DFT results

LiCdZnF6 (#102) by r2SCAN -> E_form -2.36 eV per atom
Hf5Te (#12), (1 0 1) face by r2SCAN -> surface energy 1.39 J/m²
Ba4Al5 (#194) by r2SCAN -> (s11 + s12) at T = 0 K 15.4 1/TPa, elastic compliance constant s13 at T = 0 K -4.02 1/TPa, elastic compliance constant s33 at T = 0 K 20.3 1/TPa
V6MoRu (#123), tantalum dopant on a vanadium site (Ta_V) (site 1 of 3), 1 in 24 by HSE06 -> density of states N(E) averaged over approximately EF ± 0.4 eV 0.796 states/eV per atom
HfZr3O8 (P1), +1.5% biaxial strain in the (001) plane by AM05 -> theoretical direct gap Eg,dir 3.987 eV
LiTa4O8 (#8) by r2SCAN -> DOS at the Fermi level (SOC included) 0.14 per eV per atom, cohesive energy Ec including the spin-orbit interaction 7.01 eV per atom
Bi3GeS6 (#36) by r2SCAN+rVV10 -> cell volume per atom 25.0 A^3/atom
Ag5SbS4 (#36) by r2SCAN -> E_form -0.18 eV per atom
Rb2Se (#62) by r2SCAN+rVV10 -> cell volume per atom 37.7 A^3/atom; vs measured: Rb2Se (Fm-3m): volume = 42.97 Å³/atom (diffraction)
LiNiPdF6 (P42nm) by r2SCAN+U -> paramagnetic Curie temperature θp -39 K
Cr2Se2ClI (#25), +2% biaxial strain in the (001) plane by r2SCAN+SOC -> largest atomic spin magnetic moment 3.184 Bohr magnetons, largest magnitude of the atomic orbital moment μL 0.020 Bohr magnetons
Ag2MgSiS4 (I-4), Dy on Ag's site, site 2c at 0 0.5 0.25, in the growth that favours it most by r2SCAN with HSE06 band edges (remark: further charges may be stable) -> ΔHf (EF = E_VBM + Eg/2) 2.87 eV
Zn4SnGeO8 (#12) by r2SCAN (remark: doubtful) -> harmonic mean of the directional hole effective masses 1.233 m_e
Cu6GeMoS8 (P63mc) by r2SCAN -> hole effective mass in the ab plane 1.7 m_e, hole effective mass along [001] 1.3 m_e
Sc4GeCAs (#107) by r2SCAN -> Vzz at the As nucleus -6.80 ×10²¹ V/m², asymmetry parameter η of the As EFG tensor 0.00, absolute value of eQV_zz/h at the arsenic nucleus 51.1 MHz, max. NQR freq. (As) 25.6 MHz
TiNiCu2 (#129) by r2SCAN -> E_form -0.18 eV per atom